| Crystal | Symmetry | Functional | Remark | Result | experiment |
|---|---|---|---|---|---|
| RbAgTmCl5 | C2/c, monoclinic | HSE06 hybrid DFT | 4f levels left out | theoretical minimum vertical gap between the valence and conduction bands 4.93 eV | - |
| PbCu2SiS4 | P3221, trigonal | HSE06 hybrid DFT | - | theoretical minimum vertical gap between the valence and conduction bands 2.50 eV; theoretical band gap including spin-orbit coupling 1.42 eV | PbCu2SiS4 (α, trigonal): band gap 1.69 eV |
| Na3Sc2MoO6 | C2/m, monoclinic | HSE06 hybrid DFT | - | theoretical minimum vertical gap between the valence and conduction bands 3.09 eV | - |
| BiScTe3 | R3m, rhombohedral | HSE06 hybrid DFT | - | theoretical minimum vertical gap between the valence and conduction bands 1.55 eV; theoretical band gap including spin-orbit coupling 0.15 eV; ρ_calc 6.42 g/cm3; energy above the convex hull of competing phases 27 meV atom⁻¹ | - |
| RbCdPO4 | P21/m, monoclinic | HSE06 hybrid DFT | - | theoretical minimum vertical gap between the valence and conduction bands 4.92 eV; theoretical band gap including spin-orbit coupling 4.82 eV | - |
| ZnPtPuO6 | P-31c | HSE06 hybrid DFT | - | theoretical minimum vertical gap between the valence and conduction bands 2.26 eV | - |
| orthorhombic GeS | Pnma | HSE06+D3 | - | theoretical minimum vertical gap between the valence and conduction bands 1.78 eV; ρ_calc 4.10 g/cm3; energy above the convex hull of competing phases -15 meV atom⁻¹ | smallest direct gap 1.7 eV (single crystal, 20 K, photoreflectance), density 4.24 g/cm³ (orthorhombic, single crystal, calculated from X-ray cell) |
| calcium zirconium oxide (CaZrO3) | Pnma, orthorhombic | HSE06 hybrid DFT | - | theoretical minimum vertical gap between the valence and conduction bands 5.22 eV; theoretical band gap including spin-orbit coupling 5.21 eV | - |